Simulation summary

| formula | space group | case | theory | remark | result | lab value |
|---|---|---|---|---|---|---|
| Al₀.₃₉Si₀.₃₁Hf₀.₂₁Zr₀.₀₉O₀.₈₂₉N₀.₆₅₁ glass | - | - | r²SCAN+rVV10 | a learned potential made the glass; this method failed its lab check; its conductivities tend to be low | thermal conductivity (Allen-Feldman, 600 K) 1.11 W/m-K | - |
| Ag₂Mg₂TeO₆ | C2/m | - | r²SCAN with spin–orbit coupling | - | undoped electrical conductivity over relaxation time at 900 K 0.00032 ×10¹⁸ per Ω m s | - |
| Ga₃Sn | Cmcm | - | r²SCAN | - | mean Ga Bader volume 19.2 Å3; mean Sn Bader volume 24.6 Å3 | - |
| CoIn₆ | P4/mmm | - | HSE06 | - | average volume per atom 23 Å³ per atom | - |
| CaNiZnGe₂ | I4̄m2 | - | r²SCAN | metallic, and in good metals electrons carry most of the heat | ratio of bulk modulus to shear modulus 2.03; longitudinal elastic wave velocity (vl) 4.93 km/s; transverse elastic wave velocity vt 2.69 km/s; mean sound velocity vm 3.00 km/s; Debye temp. 345 K; amorphous limit of the lattice thermal conductivity 0.86 W/m-K | - |
| KLiSi₂O₅ | P2₁ | 300 K | r²SCAN | - | third-order anharmonic force in classically sampled thermal configurations as a percent of the harmonic force 14; percentage share of four-phonon interactions in the scattering of heat-conducting phonons 21; coherences' conductivity κC as a percentage of total lattice thermal conductivity 20 | - |
| La₃Ag₂Ga₉ | Immm | - | r²SCAN | - | real part of the dielectric function at 633 nm -0.37; imaginary part of the dielectric function at 633 nm 28 | - |
| K₂DyBiSe₄ | P2/m | - | r²SCAN+rVV10 shifted to the HSE06 gap | 4f levels left out | calculated absorption threshold measured from the band-gap energy 0.25 eV; absorption threshold for vertical transitions at α = 10 μm⁻¹ 3.23 eV; direct absorption coefficient at 589 nm 0.00 per μm; ideal solar conversion efficiency of a 0.5 micron thick PV cell without phonon-assisted absorption 8.0 % | - |
| MgNiPdGa | F4̄3m | - | r²SCAN | - | 4p-projected electron count per Ga site in the occupied bands 2.8; gallium 4p band centre (filled states only, Fermi level at zero) -3.60 eV | - |
| Y2MnGe4O12 | Cmme | - | r²SCAN+U | - | hole effective mass along the c axis 17 m0; hole effective mass along the a axis 28 m0 | - |
| LaAg₂Sn₂ | P4/nmm | - | r²SCAN | - | color coordinate L* 78; CIELAB a* 1; b* (CIELAB color) 1; C* 1 | - |
| In2SnS5 | P1 | - | PBEsol | - | formation energy from the elements -0.4 eV atom⁻¹ | - |
| Sc4CoAl3 | P4/mmm | - | r²SCAN | - | worst-axis ρ0λ 31.0 ×10⁻¹⁶ Ω m²; transport spin polarization Pt 24 % | - |
| Sc4PdNi2Cu | R-3m | - | PBEsol | - | average DOS within approximately ±0.2 eV of the Fermi level 0.656 states/eV per atom; Voigt–Reuss–Hill shear modulus 46.63 GPa; modulus of elasticity (Hill average) 123.3 GPa; elastic constant C11 177.3 GPa; elastic constant C12 85.86 GPa; elastic constant C13 81.98 GPa | - |
| CsGaBP₂O₈(OH) | P2₁/c | - | r²SCAN | - | Bader partial charge averaged over Cs sites 0.92 e; Bader partial charge averaged over Ga sites 2.14 e; Bader partial charge averaged over H sites 0.59 e; Bader partial charge averaged over B sites 2.45 e; Bader partial charge averaged over P sites 3.90 e; Bader partial charge averaged over O sites -1.54 e | - |
| matlockite-type BaFBr | P4/nmm | Cl substituting for Br, 1 in 8 | PBEsol+D3(BJ) | - | calculated maximum bandgap in the neighbourhood of the Fermi energy 4.813 eV; calculated energy gap between occupied and unoccupied states 4.813 eV | undoped BaFBr (P4/nmm): band gap 8.3 eV (excitation spectrum threshold) |